Calculated properties

compound  symmetry  case  theory  remark  ΔHf [eV atom⁻¹]  measured
BiIrS  P213, no. 198  -  r2SCAN+rVV10  -  -0.36  -
BaHgRbSb  F-43m, no. 216  -  DFT-PBEsol  -  -0.63  -
Ag2F8Pa  Fmm2, no. 42  -  DFT (r2SCAN)  -  -2.80  -
Cr2IrNi5  Pbam, no. 55  -  DFT (r2SCAN)  -  -0.03  -
Nb2NiAs  P21/m  -  DFT (r2SCAN)  -  -0.54  -
NdIr2  Fd-3m  -  rMS-RPBEl  -  -0.62  formation enthalpy = -202.8 kJ/mol (powder, direct synthesis calorimetry)
aravaipaite (Pb3AlF9·H2O)  P-1, no. 2  -  DFT (r2SCAN)  -  -2.62  -
Pt3Si2Sr  P63/mmc, no. 194  -  DFT (r2SCAN)  -  -0.88  -
Co2Ge  Pnma  spins ferromagnetic  DFT-PBEsol  -  -0.21  -
CaGa3La5  P63/mcm, no. 193  -  DFT (r2SCAN)  -  -0.47  -
CoO6PdTe  P-31c, no. 163  -  r2SCAN+U  -  -1.02  -
BiIn4O16Sb3  P-1, no. 2  -  DFT (r2SCAN)  -  -1.61  -
AsSe2  R-3m  -  optB86b-vdW  -  -0.01  -
Ga2NbRh3  P4/mmm, no. 123  -  DFT-PBEsol  -  -0.66  -
CaAlSiH  P3m1  -  r2SCAN+rVV10  -  -0.48  -
Cd2Cs2S4Sr  C2/m, no. 12  -  WC  -  -1.37  -
VWRhAg  Pmmm  -  DFT-PBEsol  -  0.18  -
O64PSr24V15  R3m, no. 160  -  DFT (r2SCAN)  -  -3.13  -
Fe10ScZr  Pmmm, no. 47  -  DFT (r2SCAN)  -  -0.01  -
Hf3Pd4Sc  Pm, no. 6  -  DFT (r2SCAN)  -  -0.72  -
Br6GaInU  P-31c, no. 163  -  r2SCAN+U  -  -1.19  -
BaSrZr2O6  Amm2  -  WC  -  -3.51  -
Cl4LiNaTl2  Imma, no. 74  -  r2SCAN+rVV10  -  -1.61  -
CaMoN2  P63/mmc, no. 194  -  optB88-vdW  doubtful: it includes the strain energy of another functional's geometry  -1.40  -